DFT results

Calculations on MnSb₂O₆ (manganese(II) antimonate) in No. 162 with r2SCAN+U yield a mass density of 5.96 g/cm^3.

Calculations on TaVW₂ in No. 225 with DFT-r2SCAN yield a magnetization M of 0.00 μB per atom.

With DFT-PBE, we obtain for In₄NP₃ in No. 215 (remark: doubtful) a density of states N(E) averaged over approximately EF ± 0.4 eV of 0.061 states/eV per atom.

Calculations on LiMnSe2 in P3m1 with DFT-r2SCAN yield a formation energy from the elements of -0.84 eV/atom.

Calculations on corundum-type Ti2O3 in R-3c with DFT-PBE yield a volume of 10.5 Å³/atom. In experiments on it, the volume is 10.44 Å³/atom (diffraction).

Calculations on Be(OH)₂ (beryllium dihydroxide) in No. 19 with DFT-r2SCAN yield a mass density of 1.97 g/cm^3, an E_hull (compound itself excluded from the hull) of -8 meV atom⁻¹ and an atomization energy per atom of 4.66 eV/atom. In experiments on it, the density is 1.92 g/cm³ (behoite (β), natural mineral) and the cohesive energy is 517.98 kcal/mol (single crystal, atomization enthalpy at 298.15 K).

With DFT-PBEsol, we obtain for N₂TiY in No. 123 a density of states N(E) averaged over approximately EF ± 0.4 eV of 0.329 states/eV per atom, a G_VRH of 155.5 GPa, a Hill-averaged Young's modulus of 375.4 GPa, a highest zone-center phonon frequency of the computed cell of 612.7 1/cm, a Hill-averaged Poisson ratio of 0.207 and a polycrystalline longitudinal sound velocity of 8.531 km s⁻¹.

Calculations on K2PdBr4 in P4/mmm (+3% uniaxial strain along [001], other dimensions held) with PBEsol0 yield a theoretical minimum vertical band gap of 3.249 eV. Experimentally, unstrained K2PdBr4 (P4/mmm) has an optical gap of 1.82 eV (single crystal, 8 K, optical absorption).

With r2SCAN+U, we obtain for Cu₃K₂Mn₃O₁₂ in No. 3 a mass density of 3.78 g/cm^3 and an E_hull (compound itself excluded from the hull) of 37 meV atom⁻¹.

With DFT-r2SCAN, we obtain for CuPmSi in No. 109 a volume of 19.9 Å³/atom.

With DFT-PBEsol, we obtain for the (100) face of B₂CoV in No. 119 (5.9 Å thick film) a density of states N(E) averaged over approximately EF ± 0.2 eV of 0.755 states/eV per atom.

With EAM (force field), we obtain for fluorite-type PtAl2 in Fm-3m (at 1.5 GPa) a minimum optical phonon frequency ω_min at the Γ point (imaginary modes negative) of 220.7 1/cm.

With PET-OMat-S (machine-learned potential), we obtain for MnFeCo2Ni4 in C2/m (-2.4% uniaxial strain along [001]) a volume of 11.0 Å³/atom.

Calculations on BeNiZnZr in No. 216 with r2SCAN+rVV10 yield a volume of 13.3 Å³/atom.

Calculations on a 2D form of SSe₃SnZr in No. 8 (1 monolayer) with DFT (LDA) yield a cleavage energy of 0.21 J m⁻².

Calculations on Mn2NH in P4/mmm with DFT-r2SCAN yield a mass density of 6.00 g/cm^3, an E_hull (compound itself excluded from the hull) of 20 meV atom⁻¹, an atomization energy per atom of 3.76 eV/atom and an electronic DOS g(EF) of 0.32 per eV per atom.

With DFT-r2SCAN, we obtain for Ac₂Mo₃Si₄ in No. 14 a mass density of 7.71 g/cm^3, an E_hull (compound itself excluded from the hull) of 85 meV atom⁻¹, an atomization energy per atom of 5.17 eV/atom and an electronic DOS g(EF) of 0.48 per eV per atom.

With r2SCAN+rVV10, we obtain for Au₂Rb in No. 51 a theoretical energy band gap of 0.00 eV.

With DFT-r2SCAN, we obtain for CaWMoO7 in Pma2 a volume of 15.9 Å³/atom.

Calculations on Ga2PSb in P-4m2 (+2.4% biaxial strain in the (001) plane, other dimensions held) with PW91 yield a theoretical energy band gap of 0.00 eV.

With vdW-DF-cx, we obtain for rosiaite (lead metaantimonate) (at a pressure of 12 GPa) a volume of 13.5 Å³/atom. Experimentally, PbSb2O6 (P-31m) at ambient pressure has a volume of 14.54 Å³/atom (diffraction).

With PBEsol+DMFT at 600 K, we obtain for LiO₄Ru₂ in No. 227 (double counting: following, kelvin: 600) a spectral weight on magnetic ions normalised to the total at the poorer edge of the DMFT energy gap, assigned 0 if there is no gap or a broad band sets it of 0.0 %.

Calculations on L12 LuPt₃ with DFT-PBEsol yield an electron-phonon resistivity at 300 K of 14.2 μΩ-cm.

With DFT-r2SCAN, we obtain for CuBe3 in P63/mmc a bulk modulus B of 141 GPa.

Calculations on orthorhombic FeO₄V₂ with r2SCAN+U yield a formation energy from the elements of -2.25 eV/atom.

With r2SCAN+rVV10, we obtain for CrMgO₄Si in No. 74 a theoretical Eg (direct) of 1.29 eV.

With PET-MAD-S 1.6 (machine-learned potential), we obtain for double perovskite Ba2MgWO6 in Fm-3m a volume of 13.3 Å³/atom. Experimentally, it has a volume of 13.32 Å³/atom (diffraction).

With DFT-r2SCAN, we obtain for NbRh₂Zn in No. 225 a mass density of 10.32 g/cm^3, an atomization energy per atom of 5.24 eV/atom and an electronic DOS g(EF) of 0.72 per eV per atom.

With DFT-r2SCAN, we obtain for BaF₇Li₅ in No. 159 a formation energy from the elements of -3.35 eV/atom.

With DFT-r2SCAN, we obtain for CCaO₆S in No. 5 a magnetization M of 0.00 μB per atom.

Calculations on BLi₂Pt₂ in No. 127 with DFT-r2SCAN yield a mass density of 10.16 g/cm^3, an E_hull (compound itself excluded from the hull) of -78 meV atom⁻¹, an atomization energy per atom of 4.78 eV/atom and an electronic DOS g(EF) of 0.17 per eV per atom.

With DFT-HSE06, we obtain for TlInSe₂ (thallium indium selenide) in No. 166 a theoretical energy band gap of 0.43 eV. Experiment gives TlInSe2 (I4/mcm) a band gap of 1.1 eV.